compound  symmetry  method  remark  result  measured
PuCaBa₂O₆  #12  HSE06 hybrid DFT  -  calculated minimum direct band gap 2.74 eV  -
SrNaTeF  #129  r2SCAN+rVV10  -  calculated minimum direct band gap 3.11 eV  -
IrYRa₂O₆  #225  HSE06 hybrid DFT  -  calculated minimum direct band gap 1.15 eV  -
TlCuScF6  C2  HSE06 hybrid DFT  -  calculated minimum direct band gap 4.33 eV; calculated band gap in the presence of spin-orbit coupling 4.24 eV  -
AsP3  R3m  HSE06 hybrid DFT  -  calculated minimum direct band gap 2.03 eV; calculated band gap in the presence of spin-orbit coupling 0.65 eV  -
SrSn2Se4  I222  HSE06 hybrid DFT  -  calculated minimum direct band gap 1.83 eV; calculated band gap in the presence of spin-orbit coupling 1.39 eV; calculated lowest direct bandgap including spin-orbit interaction 1.76 eV  -
BaCdPoO  P63mc  HSE06 hybrid DFT  -  calculated minimum direct band gap 1.56 eV; calculated band gap in the presence of spin-orbit coupling 0.79 eV; calculated lowest direct bandgap including spin-orbit interaction 0.80 eV  -
C₄N₆  #64  HSE06 hybrid DFT  -  calculated minimum direct band gap 3.00 eV  -
C₅H₉N₉O₂S  #2  HSE06 hybrid DFT  -  calculated minimum direct band gap 4.01 eV; calculated band gap in the presence of spin-orbit coupling 3.69 eV  -
Na₂HPO₃·5H₂O  #31  HSE06 hybrid DFT  -  calculated minimum direct band gap 7.23 eV; calculated band gap in the presence of spin-orbit coupling 7.18 eV  -
TiSn2O4  P42/mbc  HSE06 hybrid DFT  -  calculated minimum direct band gap 1.99 eV; calculated band gap in the presence of spin-orbit coupling 1.95 eV; calculated lowest direct bandgap including spin-orbit interaction 1.97 eV  band gap = 1.5 eV (powder, surface photovoltage spectroscopy)
HgPbBaO₂Br₂  #8  HSE06 hybrid DFT  -  calculated minimum direct band gap 3.86 eV; calculated band gap in the presence of spin-orbit coupling 3.59 eV; calculated lowest direct bandgap including spin-orbit interaction 3.65 eV  -
Cu₂NaTeCl₈  #2  HSE06 hybrid DFT  -  calculated minimum direct band gap 0.87 eV; calculated band gap in the presence of spin-orbit coupling 0.82 eV  -
Cd₂EuI₆  #166  HSE06 hybrid DFT  -  calculated minimum direct band gap 2.28 eV  -
Zn₃HoP₃  #194  HSE06 hybrid DFT  4f levels left out  calculated minimum direct band gap 1.99 eV  -
K₃CrC₆N₆  #14  HSE06 hybrid DFT  -  calculated minimum direct band gap 5.38 eV  -
CoMn2V3(PO4)6  P1  HSE06 hybrid DFT  -  calculated minimum direct band gap 1.36 eV  -
GaC₄N₂H₄I₃  #2  r2SCAN+rVV10  -  calculated minimum direct band gap 2.52 eV; calculated band gap in the presence of spin-orbit coupling 2.36 eV  -
La2(SO4)3  C2/c  HSE06 hybrid DFT  -  calculated minimum direct band gap 7.45 eV; calculated band gap in the presence of spin-orbit coupling 7.39 eV  -
K2MgH4  I4/mmm  HSE06 hybrid DFT  -  calculated minimum direct band gap 4.92 eV; calculated band gap in the presence of spin-orbit coupling 4.51 eV  -
Mg₄Se₃S  #160  HSE06 hybrid DFT  -  calculated minimum direct band gap 3.63 eV; calculated band gap in the presence of spin-orbit coupling 3.49 eV; density ρ 2.98 g/cm³; E_hull (compound itself excluded from the hull) 18 meV atom⁻¹  -
RuI₃Cl  #63  HSE06 hybrid DFT  -  calculated minimum direct band gap 1.06 eV  -
half-Heusler PtHfGe  #216  HSE06 hybrid DFT  -  calculated minimum direct band gap 1.98 eV; calculated band gap in the presence of spin-orbit coupling 1.38 eV; calculated lowest direct bandgap including spin-orbit interaction 1.82 eV  -
GaCa₂NaCl₆  #146  HSE06 hybrid DFT  -  calculated minimum direct band gap 4.87 eV; calculated band gap in the presence of spin-orbit coupling 4.86 eV  -